[r2SCAN meta-GGA] CrPd6Cu5 in Cmmm: average atomic basin volume of chromium from Bader analysis = 10.2 Å³, average atomic basin volume of palladium from Bader analysis = 16.0 Å³, average atomic basin volume of copper from Bader analysis = 11.1 Å³
[r2SCAN with HSE06 band edges] Sr2(CN2)Cl2 in C2/m, #12, Cl_i defect, at the chemical potential limit most favorable to the defect (remark: further charges may be stable): E_f(q = +1, EF = E_VBM) = 3.88 eV, E_f(q = 0, EF = E_VBM) = 3.46 eV, E_f(q = -1, EF = E_VBM) = 4.61 eV
[r2SCAN with HSE06 band edges] scheelite ZrGeO4, Nb_Zr defect: number of unpaired spins in charge state +1 = 0.00, number of unpaired spins in charge state 0 = 1
[r2SCAN + SOC] Ni2Pd8Ag in C2/m, #12: total spin magnetisation (μ₀M_spin) = 0.33 T
[r2SCAN meta-GGA] La4Pd3Zn in Pmm2, #25: modulus of elasticity in shear = 12.2 GPa, Young's modulus = 34.4 GPa, Poisson's ratio ν = 0.41, volumetric mass density = 7.46 g/cm³, inverse volume compressibility = 60.8 GPa, elastic anisotropy (universal index) = 1.3
[r2SCAN + SOC] ordered Mg0.8Cd0.2Te in P3m1, #156, conduction electrons: thermoelectric power at 900 K and a carrier density of 1e+18 cm⁻³ = -404 μV/K, thermoelectric power at 900 K and a carrier density of 1e+19 cm⁻³ = -209 μV/K, thermoelectric power at 900 K and a carrier density of 1e+20 cm⁻³ = -85 μV/K
[r2SCAN meta-GGA] half-Heusler LiAlSi: energy offset between the first and second valence bands = 0.00 eV
[r2SCAN meta-GGA] Mn2Fe2Ni2GaAl in P-4m2, #115: optical dielectric constant (real part, 633 nm) = 0.76, imaginary dielectric function ε2(633 nm) = 20
[r2SCAN+rVV10] KAgMg2Cl6 in C2/c, #15: Bader partial charge averaged over K sites = 0.86 e, Bader partial charge averaged over Ag sites = 0.60 e, Bader partial charge averaged over Mg sites = 1.72 e, Bader partial charge averaged over Cl sites = -0.82 e
[r2SCAN+rVV10] SrMgSbI in R-3m, #166: modulus of elasticity in shear = 13.1 GPa, Young's modulus = 32.9 GPa, Poisson's ratio ν = 0.26, volumetric mass density = 4.20 g/cm³, inverse volume compressibility = 21.1 GPa, elastic anisotropy (universal index) = 0.76
[r2SCAN meta-GGA] Y6ScPd3 in Cmc21, #36: formation enthalpy = -0.5 eV per atom
[PET-OMat-S (machine-learned potential)] La5YAu4Ag2 in I4mm, #107: frequency of the lowest Γ-point optical mode (negative values denote imaginary frequencies) = 23.03 cm⁻¹
[HSE06 hybrid DFT] andalusite-type Al2GeO5: volume per atom = 11 Å3/atom
[r2SCAN meta-GGA] ScIrGa in Pnma: plasma frequency = 3.84 eV, root-mean-square Fermi velocity = 4.34 ×10⁵ m/s, product of resistivity and mean free path = 15.6 ×10⁻¹⁶ Ω m², smallest intraband plasma frequency = 2.40 eV, largest intraband plasma frequency = 4.87 eV, ρλ product along the best axis = 10.3 ×10⁻¹⁶ Ω m²
[r2SCAN+rVV10 with HSE06 band edges] Tb2SiCl2 in P-3m1, interstitial Si, in the growth that favours it most (remark: further charges may be stable): formation energy ΔEf with the Fermi level at the center of the bandgap = 1.98 eV
[r2SCAN+U] La2ZnNiO6 in R-3: number of electrons in occupied 3d states per Ni atom = 8.0, VBM-referenced center of mass of the occupied Ni 3d partial DOS = -3.51 eV, number of electrons in occupied 2p states per O atom = 4.9, VBM-referenced center of mass of the occupied O 2p partial DOS = -2.23 eV
[HSE06 hybrid DFT] Pb3Be2S5 in C2/m, #12: ⟨dNN⟩ (Be site, 6-fold coordination) = 2.548 Å
[r2SCAN meta-GGA] Ba3CaPa2O9 in P-3m1, #164: density-of-states mass of conduction electrons = 17 m₀, effective density of states in the conduction band at 300 K = 1.7e+21 cm⁻³, spacing of the two lowest CBs = 0.00 eV, hole effective mass mh* = 1.8 m₀, effective hole mass for density of states calculations = 3.8 m₀, valence band effective density of states Nv at 300 K = 1.9e+20 cm⁻³
[r2SCAN meta-GGA] TaRuCo in P63/mmc, #194, +3% uniaxial deformation along [0001], cell otherwise fixed: frequency of the lowest Γ-point optical mode (negative values denote imaginary frequencies) = 90.37 cm⁻¹
[r2SCAN meta-GGA] Ba5Al5Sb in P-6m2, #187: Al–Al nearest-neighbor distance = 2.72 Å, nearest-neighbour Ba–Al distance = 3.49 Å, nearest-neighbour Ba–Sb distance = 3.49 Å
[HSE06 + SOC] Ba4Bi2O in P21/m, holes: maximum power factor per unit relaxation time (PF/τ) at 300 K = 3.4 ×10¹⁰ W/(m K² s), maximum power factor per unit relaxation time (PF/τ) at 600 K = 8.9 ×10¹⁰ W/(m K² s), maximum power factor per unit relaxation time (PF/τ) at 900 K = 13 ×10¹⁰ W/(m K² s)
[r2SCAN+rVV10] NaCdAs in P4/nmm, #129: volume per atom = 23 Å3/atom; vs experiment: NaCdAs (Pnma): volume = 22.71 Å³/atom (diffraction)
[rVV10] VPtS3Te in P3m1, #156 (remark: without LO-TO splitting): maximum zone-center phonon frequency (no LO-TO splitting) = 321 cm⁻¹
[r2SCAN+rVV10] LaMg3(111) on top of La2SiO5(010): shortest film–substrate distance = 2.33 Å, interface dipole potential step ΔV = 0.427 eV
[DFT (PBEsol)] monazite-type CaSeO4 in P21/c, N substituting for O (site 4 of 4), 1 in 16: net spin magnetic moment per cell = 1 μB, maximum atom-resolved spin moment = 0.571 μB
[HSE06 hybrid DFT] BaSe2O in P-421m, #113: volume per atom = 26 Å3/atom
[r2SCAN+U] Sc2V3O8 in P-1: one-dimensional r.m.s. amplitude of vibration of scandium atoms at 0 K = 0.040 Å, one-dimensional r.m.s. amplitude of vibration of vanadium atoms at 0 K = 0.037 Å, one-dimensional r.m.s. amplitude of vibration of oxygen atoms at 0 K = 0.053 Å
[r2SCAN meta-GGA] Li6CuCl8 in I4/mmm: electron mass m* in the basal (ab) plane = 4.5 m₀, me*[001] = 12 m₀
[r2SCAN+U] BaCo(SeO3)2 in Pnma, #62: unsigned quadrupole coupling constant (QCC) of Co = 96.7 MHz, highest nuclear quadrupole resonance frequency of cobalt = 20.3 MHz
[r2SCAN + SOC] C18H18N2 in P-1, #2: energy separation of the spin-split valence bands = 0.00 meV, coefficient α of the SOC-induced valence-band spin splitting = 0.00 eV Å, conduction-band spin splitting = 0.00 meV, k-linear conduction-band spin-splitting coefficient = 0.00 eV Å
[r2SCAN + SOC] BaIr2P2 in P3221, #154: energy separation of the spin-split valence bands = 93 meV, conduction-band spin splitting = 150 meV
[r2SCAN meta-GGA] Pt3Ge4 in C2/m, #12: density of electronic states at εF = 0.29 per eV per atom